DFT results

MgNi2H5 in Cmmm was studied in r²SCAN, where its formation energy equals -0.1 eV/atom.
Ca2MgTl3 in P-3m1 was studied in GGA-PBEsol, where its formation energy equals -0.4 eV/atom.
SmAu4Cd2 in I4/mmm, No. 139 was studied in r²SCAN (remark: 4f moments left out), where its net magnetic moment equals 0.0 μB/atom.
Within r²SCAN+rVV10, NaScI3 in P6322 is found to have a least plasma energy over polarisations of 0.80 eV and a share of sunlight that a flat surface absorbs of 82 %.
Y3ZrB8 in P6/mmm, No. 191 was studied in GGA-PBEsol, where its calculated band gap equals 0.0 eV.
Within a learned potential, quasi-harmonic to first order, on a structure that the potential relaxed and DFT didn't, Rb5AgSb2 in R-3m, No. 166 is found to have a mean linear thermal expansion at 300 K by a learned potential of 40.5 10⁻⁶/K, a mean Grüneisen parameter at 300 K by a learned potential of 1.89, a thermal pressure coefficient at 300 K by a learned potential of 1.93 MPa/K, a thermal expansion along a at 300 K by a learned potential of 48.6 10⁻⁶/K, a thermal expansion along b at 300 K by a learned potential of 48.6 10⁻⁶/K and a thermal expansion along c at 300 K by a learned potential of 24.4 10⁻⁶/K.
Within GGA-PBEsol, PbSrTi2O6 in P4mm, No. 99 (remark: without LO-TO splitting) is found to have a highest zone-center phonon frequency of 762 cm-1.
Within r²SCAN, WNb in Pm-3m, No. 221 (remark: doubtful) is found to have a mean Fermi velocity of 7.901 10⁵ m/s.
KCaBi in P4/nmm was studied in r²SCAN+rVV10, quasi-harmonic to first order, where its mean linear thermal expansion at 300 K by r2SCAN equals 23.3 10⁻⁶/K, its mean Grüneisen parameter at 300 K by r2SCAN equals 1.30 and its thermal pressure coefficient at 300 K by r2SCAN equals 1.31 MPa/K.
Within GGA-PBE, Zn3STe2 in I-4m2, No. 119 is found to have a volume of 26 Å³/atom.
KCuS2 in C2/c, No. 15 was studied in r²SCAN, where its volume equals 27 Å³/atom.
Within r²SCAN+rVV10, SrB6O10 in P31, No. 144 (remark: without LO-TO splitting) is found to have a highest zone-center phonon frequency of 1487 cm-1.
Within PBEsol, at 300 K with vibrations, LaB6 in Pm-3m, No. 221 is found to have a volume at 300 K with vibrations by PBEsol of 10.19 Å³ per atom. In the lab, it shows a volume of 10.26 Å³/atom (diffraction).
W2MoTe2Se4 in Amm2, No. 38 was studied in r²SCAN+D4, where its mean electron effective mass equals 1.23 m_e.
hcp Cd (at 4 GPa) was studied in GGA-PBEsol (remark: doubtful: the cell's symmetry or starting geometry may have kept it from a lower structure), where its bulk modulus equals 84 GPa. Experimentally, Cd (hcp, P63/mmc) at ambient pressure has a bulk modulus of 46.7 GPa.
A sheet of Bi2Te3 (two layers, parallel, Te over Bi) was studied in PBE+D3(BJ), where its binding energy of the two layers equals 0.373 J/m².
Within r²SCAN, TiNbCN in R3m, No. 160 is found to have a calculated band gap of 0.0 eV.
SrAg2O4 in I41/a was studied in r²SCAN, where its formation energy equals -1.1 eV/atom.
Y2AcPd in Pnma, No. 62 was studied in r²SCAN, where its largest atomic moment equals 0.09 μB, its magnetisation equals 0.08 T and its size of the spin polarisation at Fermi level equals 24 %.
Within HSE, Rb2ThF6 in P-62m, No. 189 is found to have a calculated band gap of 8.7 eV.
layered LiRhO2 in R-3m, No. 166 (-3% biaxial strain in the (0001) plane) was studied in GW (G₀W₀@PBEsol), where its calculated smallest direct gap equals 2.648 eV.
Within r²SCAN+rVV10, ZrGeTe3Se in Pnma, No. 62 is found to have a formation energy of -0.7 eV/atom.
Within r²SCAN+rVV10, Ra2BiO3I in P4/nmm, No. 129 is found to have a formation energy of -2.2 eV/atom.
HfZr4O10 in I4/m, No. 87 (-1.5% biaxial strain in the (001) plane) was studied in HSE06@PBE, where its calculated band gap equals 5.3 eV.